Computed values

r²SCAN gives BiGaO3 (Pc, monoclinic) a formation energy of -1.66 eV/atom.
r²SCAN gives Hf3Co2Ru (P-3m1) a theoretical density of 12.80 g/cm3, an energy relative to competing phases of 25 meV atom⁻¹, an energy of cohesion of 6.34 eV/atom and an electronic DOS g(EF) of 0.49 per eV per atom.
PBEsol gives CdGePSb (R3m, rhombohedral) (using the CdGePAs cell parameters) a calculated energy band gap of 0.00 eV.
HSE06 gives In2Al2N3P(010) (Cm, monoclinic) (film thickness 8.8 Å) a calculated Eg^dir of 1.905 eV.
r²SCAN gives cubic CsSnCl3 (Pm-3m, cubic) a volume of 34.5 Å³ per atom. Experimentally, it has a volume of 33.35 Å³/atom (diffraction).
r²SCAN predicts that Li2Ca3C4 (I4/mmm) has a magnetic moment per atom of 0.00 μ_B/atom.
PBE predicts that CaC2 (I4/mmm, tetragonal) (P = 5 GPa) has a conduction-band effective mass of 0.43 m₀.
HSE06 predicts that NaCd2InTe4 (I-4) has a calculated Eg (direct) of 1.60 eV.
GFN1-xTB (tight binding) gives Ga2AlAs3 (I-4m2, tetragonal) a volume of 23.2 Å³ per atom.
r²SCAN gives CrN (P63/mmc, hexagonal) a formation energy of -0.84 eV/atom. When CrN (Fm-3m) is measured, the formation enthalpy is -29.8 kcal/mol, or -0.646 eV/atom (298 K).
r²SCAN gives TiW2CN2 (P-6m2, hexagonal) a resistivity ρ at 300 K of 26.3 micro-ohm cm.
r2SCAN+rVV10 predicts that 2H-SnS2 (P-3m1, trigonal) (biaxial ε∥ = +1.5%, (0001) plane) has a volume of 23.4 Å³ per atom.
r²SCAN gives Cs2NaI (R-3m, rhombohedral) a theoretical density of 2.43 g/cm3, an energy relative to competing phases of 80 meV atom⁻¹, an energy of cohesion of 1.73 eV/atom and an electronic DOS g(EF) of 0.23 per eV per atom.
optB86b-vdW gives LaOs2SiP (I4mm, tetragonal) a formation energy of -0.76 eV/atom.
r2SCAN+rVV10 predicts that TlOF (Cmcm, orthorhombic) has a theoretical density of 8.10 g/cm3 and an energy of cohesion of 3.30 eV/atom. As measured, TlOF (cubic, I213) has a density of 9.9 g/cm³.
r²SCAN gives YSc2Si2 (Pmc21, orthorhombic) a calculated energy band gap of 0.00 eV.
r²SCAN predicts that UO2Cl2 (Pnma, orthorhombic) has a relative coherence contribution to the lattice thermal conductivity at 300 K (r2SCAN) of 12 %, a κph anisotropy ratio (max/min, 300 K, r2SCAN-BTE) of 2.50, a smallest principal value of the lattice thermal conductivity tensor at 300 K from the Boltzmann transport equation with r²SCAN of 0.94 W/(m·K), a mean relative phonon linewidth at 300 K (r2SCAN) of 3.3 %, a lattice thermal conductivity along the most conductive direction at 300 K (BTE, r2SCAN) of 2.35 W/(m·K) and a κ-weighted median phonon MFP (r2SCAN, BTE, 300 K) of 12.8 nm.
LDA gives MgCuBi (F-43m, cubic) (using the MgCuSn cell parameters) a near-Fermi-level density of states (DOS, window half-width ≈ 0.2 eV) of 0.159 states/eV per atom and a mean carrier speed at the Fermi energy of 8.049 10⁵ m/s.
r²SCAN gives TaN2 (I4/mcm, tetragonal) a magnetic moment per atom of 0.00 μ_B/atom.
r2SCAN+rVV10 predicts that NbI3Br (P21/c, monoclinic) has a theoretical density of 5.33 g/cm3, an energy relative to competing phases of 35 meV atom⁻¹ and an energy of cohesion of 3.19 eV/atom.
r2SCAN+D3(BJ) predicts that a two-dimensional (2D) nanosheet of rhombohedral SbI3 (number of layers: 1) has an energy of cleavage of 0.18 J/m².
linear response in PBEsol predicts that L12 PdAu3 (Pm-3m, cubic) has an electron-phonon coupling strength of 0.11.
r2SCAN+rVV10 predicts that PdNb2Te6 (C2/m, monoclinic) has an energy width of the hyperbolic regime of 0.04 eV, a chroma of 3, a lightness L* of 71, an a* (CIE 1976 L*a*b*) of 3, a b* component in CIE L*a*b* color space of 1 and a plasma energy (minimum over polarisation directions) of 0.70 eV.
r²SCAN predicts that Na3AlAs2 (Ibam, orthorhombic) has a theoretical density of 2.83 g/cm3, an energy relative to competing phases of -42 meV atom⁻¹ and an energy of cohesion of 2.76 eV/atom. Experimentally, it has a density of 2.8 g/cm³ (orthorhombic, calculated from lattice parameters, X-ray).